Simulation summary

Q: What does r2SCAN+rVV10 give for MgS2O7 in P-1, no. 2 (remark: without LO-TO splitting)?
A: The highest Γ-point phonon frequency is 1374 cm⁻¹.

Q: What does DFT-r2SCAN give for NiAlSi in F-43m?
A: The ρ(300 K) for 8 nm × 8 nm wire from r2SCAN is 15.1 uOhm cm.

Q: What does DFT-PBE give for low cristobalite (SiO2)?
A: The shear modulus (VRH average) is 39.65 GPa, the modulus of elasticity (Hill average) is 66.67 GPa, the elastic stiffness c11 is 59.26 GPa, the elastic stiffness c12 is 2.64 GPa and the elastic stiffness c13 is -4.04 GPa.
When it is measured, the shear modulus is 39.1 GPa (Hill average of Brillouin-scattering elastic constants), the Young's modulus is 65 GPa (low cristobalite, 296 K), the C11 is 59.4 GPa (Brillouin scattering), the C12 is 3.8 GPa (single crystal, Brillouin scattering) and the C13 is -4.4 GPa (single crystal, Brillouin scattering).

Q: What does DFT-r2SCAN give for BaInSnP2 in P-3m1, no. 164?
A: The enthalpy of formation is -0.68 eV per atom.

Q: What does DFT-r2SCAN give for CoSbTe in P21/c, no. 14?
A: The net magnetic moment μ is 0.00 μB per atom.

Task: estimate the DFT (LDA) result for a sheet of MoSSe in P63mc (1 layer) (remark: doubtful).
Answer: surface ionization energy 5.36 eV

Task: estimate the DFT-r2SCAN result for LiCo2AsP in P4/mmm, no. 123.
Answer: density ρ 5.73 g/cm^3, energy above the convex hull of competing phases 85 meV/atom, cohesive energy (E_coh) 3.91 eV per atom and electronic density of states at the Fermi level N(E_F) 0.47 per eV per atom

Task: estimate the PET-OMat-S (machine-learned potential) result for NaCl-type SrTe (+3.6% biaxial strain in the (111) plane, other dimensions held).
Answer: total energy per atom referenced to zero strain 21.44 meV/atom and average in-plane stress (σ_xx + σ_yy)/2 (tensile > 0) 2.326 GPa

Q: What does DFT-HSE06 give for KVWCl6 in P1, no. 1?
A: The net magnetic moment μ is 0.00 μB per atom.

Task: estimate the DFT-r2SCAN result for Ac2TeI4 in C2/m, no. 12.
Answer: calculated minimum direct energy gap 1.91 eV

Task: estimate the DFT-r2SCAN result for PtTe in R-3m, no. 166.
Answer: current spin polarization P (majority minus minority) 0.0 % and plasma frequency averaged over directions in the layer plane 5.32 eV

Task: estimate the r2SCAN+rVV10 result for Na3AuS2 in R-3c, no. 167.
Answer: pressure coefficient of the mean refractive index 14.15 10⁻³ per GPa, largest stress-optical coefficient 17.37 per TPa, highest AO figure of merit for longitudinal acoustic waves 8.10 10⁻¹⁵ s³/kg and max. Brillouin FOM (n⁷p²/ρv) 590.3 10⁻⁹ m² s/kg